Simulation summary

Crystal  Space group  System  Method  Remark  Result  experimental value
Sc2PdAl8  P4/mmm  -  r2SCAN  -  plasma energy 4.9 eV; root mean square Fermi speed 0.74 ×10⁶ m/s; coupling weighted logarithmic mean phonon energy 26 meV; coupling weighted root mean square phonon energy 29 meV; lambda times mean square phonon energy 210 meV²; phonon energy below which half of lambda lies 28 meV  -
Y₆Mg₅Al  #65  -  r2SCAN  -  unscreened plasma energy of free electrons 2.91 eV; least unscreened plasma energy over polarisations 2.64 eV; lowest plasmon 11.81 eV; plasmonic quality −ε1/ε2 at 633 nm 0.09; sunlight absorbed by an opaque piece 45 %; daylight through a 10 nm film 26 %  -
Zr₂TaTe₆  #12  -  r²SCAN+rVV10  -  field gradient Vzz (Zr) -5.26 ×10²¹ V/m²; field gradient's asymmetry (Zr) 0.20; quadrupole coupling size (Zr) 22.4 MHz; highest NQR line (Zr) 6.66 MHz; field gradient Vzz (Ta) -17.0 ×10²¹ V/m²; field gradient's asymmetry (Ta) 0.44  -
C₁₀H₇ClN₄  #2  -  r²SCAN+rVV10  -  formation energy 0.07 eV per atom  -
Gd₃GaO₆ (010)  #36  terminated by 2 O over O and 3 Gd  r2SCAN  -  filled surface states above valence top 0.53 eV; empty surface states below conduction bottom 0.33 eV; tensile surface stress averaged over directions 1.9 N/m  -
Sr2Pd4ZnSi3  P-4m2  -  WC  doubtful: it includes the strain energy of another functional's geometry  formation energy -0.74 eV per atom  -
Mo₂Pt₃Ni  #187  -  HSEsol  -  lowest optical phonon at the zone centre (negative if imaginary) 56.52 cm⁻¹  -
Pb₃MgS₄  #123  (001) plane strained biaxially by +2%  PBEsol  doubtful: the gap is so narrow that the bands may be inverted  electron effective mass 0.14 electron masses  -
ordered Pt₃Ga₀.₅Al₀.₅  #123  -  r2SCAN  -  interband ε2 (3 eV) 16; interband ε2 (5 eV) 6.3  -
Ba₃Ni₂Zn₄  #12  -  r2SCAN  -  elastic constant (C44) 8.0 GPa; elastic constant (C55) 12.6 GPa; elastic constant (C66) 13.8 GPa; elastic constant (C15) 1.4 GPa; elastic constant (C25) -2.6 GPa; elastic constant (C35) 0.2 GPa  -
GeVSe3  P21/m  -  r²SCAN+rVV10  -  states at the Fermi level per eV per atom of its element (Ge 4s) 0.018; states at the Fermi level per eV per atom of its element (Ge 4p) 0.018; states at the Fermi level per eV per atom of its element (V 3d) 0.23; states at the Fermi level per eV per atom of its element (Se 4p) 0.048  -
C₁₄H₉ClN₂O₂S  #2  -  r²SCAN+rVV10  -  formation energy -0.03 eV per atom  -
hexagonal cadmium telluride  -  (101̄0) plane strained biaxially by +0.8%  MACE-MPA-0+D3(BJ) (machine-learned potential)  -  volume 35.4 Å³ per atom  unstrained CdTe (F-43m): volume 34.01 Å³/atom (diffraction)
Sr₂PdPt₃Al₄  #115  -  r2SCAN  -  plasma energy (a) 5.1 eV; plasma energy (c) 3.4 eV  -
NaYBr₄  #10  -  r²SCAN+rVV10  -  layer thickness between outermost nuclei 3.21 Å; layer spacing in the crystal 6.26 Å; shortest contact between layers 3.85 Å  -
HfTaAl₂  #65  -  HSE06  -  density of states within about 0.2 eV of the Fermi level 0.418 states/eV per atom; mean Fermi velocity 6.567 10⁵ m/s  -